DFT results

With r2SCAN+rVV10, we obtain for WSe2 [P-6m2] a computed bandgap in the monolayer limit of 1.69 eV and a computed SOC-included band gap Eg of the monolayer of 1.40 eV.

Calculations on Sc8Fe2Ga [C2/m, #12] with r²SCAN yield a Ga 4p electron count per atom (filled states) of 3.1 and a band center ε_4p − EF of occupied Ga states of -1.84 eV.

With r2SCAN+rVV10, we obtain for C8H10Cd2N4O10S [P-1, #2] an elastic stiffness C45 of -1.6 GPa, an elastic stiffness C46 of 0.9 GPa and an elastic stiffness C56 of -2.6 GPa.

Calculations on the (101) surface plane of CsAgF3 [I4/mcm, #140] (terminated by a half-occupied layer of F, with a half-occupied layer of Ag, a half-occupied layer of F and CsF beneath, from the bulk band edges) with r²SCAN yield a valence band maximum below the vacuum level of 6.3 eV.

With HSE06, we obtain for S(As) in zinc-blende GaAs (remark: further charges may be stable) a donor level (+1/0) below Ec of 0.00 eV. Experimentally, GaAs (F-43m) has a defect level below the conduction band of 6.1 meV (for S, donor, As site).

With r²SCAN, we obtain for Ca2Au4Ga3Ge [P-4m2, #115] a spectral width of the indefinite-permittivity range of 0.00 eV and an average interband contribution to Im(ε) in the 800–2500 nm range of 45.

With r²SCAN, we obtain for Y3Ni3Al8 [C2/m, #12] an interband imaginary permittivity ε″ at 0.5 eV of 63, an interband imaginary permittivity ε″ at 0.75 eV of 47, an interband imaginary permittivity ε″ at 1 eV of 37, an interband imaginary permittivity ε″ at 1.25 eV of 33, an interband imaginary permittivity ε″ at 1.5 eV of 30 and an interband imaginary permittivity ε″ at 2 eV of 20.

With r2SCAN+rVV10, we obtain for monolayer SnSe on In(101) an unrelaxed work of separation W_sep of 0.538 J/m2, an interlayer distance of 3.12 Å, a WF of the contact of 3.95 eV and a vacuum level shift on adding the 2D layer of 0.0281 eV.

Calculations on MgSe2O5 [Pbcn, #60] with r²SCAN yield an incompressibility of 64 GPa.

Calculations on Cu3Ga [I4/mmm, #139] with GGA-PBEsol yield an E_form of -0.1 eV atom⁻¹.

With r2SCAN with HSE06 band edges, we obtain for V(Lu) in LuY3O6 [C2, #5] (2a site at (0, 0.5, 0)) a photoluminescence linewidth at room temperature for recombination of a conduction-band electron with the defect in charge state -2 of 0.63 eV.

With r²SCAN, we obtain for ordered Mo0.75W0.25Se3 [R-3, #148] a Γ-point frequency of the computational cell's topmost phonon branch of 265.6 1/cm and a mixing enthalpy with respect to Im-3 WSe3 and Im-3 MoSe3 of 0.795 meV/atom.

Calculations on BaMg4Ga2Si [P4/mmm, #123] with r²SCAN yield a frequency of the lowest Γ-point optical mode (negative values denote imaginary frequencies) of 92.18 1/cm.

Calculations on F-43m CdS(110) on P4/nmm LaSF(001) with r2SCAN+rVV10 yield a work of separation (WoS) of 0.752 J/m2, a shortest interatomic distance across the interface of 2.61 Å and an interfacial dipole of 0.296 eV.

With r2SCAN+U and HSE06, we obtain for Ba3MgW2O9 [C2, #5] a strongest IR peak position of 281 1/cm, an IIR of the strongest band of 1768 km/mol, an infrared intensity sum of 15840 km/mol and a highest polar longitudinal optical phonon frequency of 789 1/cm.

With r²SCAN, we obtain for cubic Laves phase HoIr2 an atomic volume of 18 Å^3/atom. In experiments on it, the volume is 17.60 Å³/atom (diffraction).